Computed values

When PS5Cl [P1] is calculated with r2SCAN+rVV10, the me* (7° from [011]) is 0.82 m₀, the me* (16° from [101]) is 1.7 m₀ and the me* (14° from [110]) is 2.0 m₀.

We ran r2SCAN on RhGe4 [P3121] and found that its unscreened plasma energy of the conduction electrons is 2.30 eV, its minimum principal-axis bare plasma energy ħω_p,min is 1.90 eV, its lowest plasmon energy is 18.06 eV, its fraction of incident sunlight absorbed by an opaque specimen is 41 %, its light transmittance τv of a 10 nm layer is 11 % and its width of the hyperbolic frequency range is 0.00 eV.

We ran r2SCAN+rVV10 on C₇H₈N₂O₄ [P-1, No. 2] and found that its average Bader charge of C is 0.75 e, its average Bader charge of H is 0.31 e, its average Bader charge of O is -1.25 e and its average Bader charge of N is -1.37 e.

When In₃AlP₃As [Pmm2, No. 25] is calculated with LDA, the ΔHf is -0.30 eV atom⁻¹.

When Hf₂Zr₂RuRh₃ [Cm, No. 8] (superlattice, 2/2 stacking) is calculated with PET-OMat-S (machine-learned potential), the ΔHf is -0.80 eV atom⁻¹.

When YZnSbS [R-3m, No. 166] is calculated with rVV10, the elastic stiffness constant C11 is 87.44 GPa, the elastic stiffness constant C12 is 50.58 GPa, the elastic stiffness constant C13 is 35.29 GPa, the elastic stiffness constant C33 is 94.93 GPa and the elastic stiffness constant C44 is 2.40 GPa.

We ran r2SCAN on SnGe₄S₃Te₂ [R3m, No. 160] and found that its hole conductivity effective mass (directional harmonic mean) is 0.082 m₀.

We ran HSE06 on a lithium dopant on a cadmium site in Cd₃BeS₄ [I-42m, No. 121] (on the 2a site, fractional coordinates 0, 0, 0) and found that its ε(-/+) − Ev is 0.47 eV and its Ec − ε(-/+) is 2.24 eV.

When SrMnSbF [P4/nmm, No. 129] is calculated with r2SCAN, the ρ is 5.32 g/cc, the energy above the lowest-energy combination of other phases is -44 meV atom⁻¹ and the cohesive energy per atom is 4.17 eV atom⁻¹.

When TaFe₃ [Fm-3m, No. 225] is calculated with PET-OMat-S (machine-learned potential), the ΔHf is -0.10 eV atom⁻¹.

When the CoNiBe₂(100) surface [I4/mmm, No. 139] (non-spin-polarized) is calculated with r2SCAN, the surface energy per unit area is 2.99 J/m^2.

We ran r2SCAN on Y₃Al₄Sn₂ [C2/m, No. 12] and found that its ρλ along the worst axis is 31.7 ×10⁻¹⁶ Ω m².

We ran r2SCAN on Mg₃Zn₃S₂Te₃Se [Cm, No. 8] (+2% [010] uniaxial strain, lateral dimensions fixed) and found that its εs is 9.0.

We ran HSE06 on MnIO₂ [R-3m, No. 166] and found that its highest Mn on-site moment magnitude within atom-centered spheres is 4.15 μB.

We ran PET-OMAD-S (machine-learned potential) on Cd₂Zn₄S₃Se₃ [P3m1, No. 156] (ε_biax = -0.5% in the (10-10) plane) (remark: without LO-TO splitting) and found that its highest phonon wavenumber at q = 0 (without LO–TO splitting) is 323 cm⁻¹.

When BaCa2PdO5 [Immm] is calculated with r2SCAN, the absolute value of eQV_zz/h at the calcium nucleus is 2.15 MHz and the highest zero-field quadrupole resonance frequency of the Ca nuclei is 0.450 MHz.

We ran v2-sregTM on L12 CrPt3 [Pm-3m] and found that its DOS within ~0.4 eV of EF is 1.042 states/eV per atom, its DOS spin polarization near EF is 56.18 % and its maximum local spin moment is 2.785 μB. Measurements on it find an ordered moment of 2.88 μB (for Cr, polarized neutron diffraction).

We ran r2SCAN+rVV10 on Ba₃Ge₂Si₂Te [Cm, No. 8] and found that its ΔHf is -0.90 eV atom⁻¹.

We ran r2SCAN on CsKPdH₂ [I4mm, No. 107] and found that its ⟨V_Bader⟩(Cs) is 38.9 Å³, its ⟨V_Bader⟩(K) is 24.1 Å³, its ⟨V_Bader⟩(Pd) is 32.1 Å³ and its ⟨V_Bader⟩(H) is 13.5 Å³.

We ran r2SCAN+rVV10 on GeP₂ [Pbam, No. 55] (T = 600 K) and found that its median phonon MFP for thermal transport is 40 nm, its median phonon group velocity (heat-carrying modes) is 2.4 km s⁻¹ and its median relaxation time of heat-carrying phonons is 13 ps.

When Pd(O₂)Cl₂ [P-1, No. 2] is calculated with r2SCAN+rVV10, the Vzz at the Cl nucleus is -19.4 ×10²¹ V/m², the (Vxx − Vyy)/Vzz at the Cl site is 0.21, the absolute value of eQV_zz/h at the chlorine nucleus is 38.3 MHz, the highest zero-field quadrupole resonance frequency of the Cl nuclei is 19.3 MHz, the Vzz at the O nucleus is 14.3 ×10²¹ V/m² and the (Vxx − Vyy)/Vzz at the O site is 0.00.

When Li₃WO₄ [P-1, No. 2] is calculated with r2SCAN+U, the average volume per atom is 9.0 Å³/atom.

We ran r2SCAN+rVV10 with HSE06 band edges on F on S's site in Hf2TiS6 [C2/m] (site 4i at 0.37 0 0.98) (remark: further charges may be stable) and found that its ε(0/+) − Ev is 0.95 eV and its donor ionization energy (0/+) is 0.36 eV.

We ran r2SCAN with HSE06 band edges on a carbon dopant on an oxygen site in Ag₂Ti₄O₉ [C2/m, No. 12] (Wyckoff 4i, at 0.48 0 0.14 in direct coordinates) and found that its unpaired-spin count for q = +4 is 0.00, its unpaired-spin count for q = +2 is 0.00, its unpaired-spin count for q = 0 is 0.00, its unpaired-spin count for q = -1 is 1 and its unpaired-spin count for q = -2 is 0.00.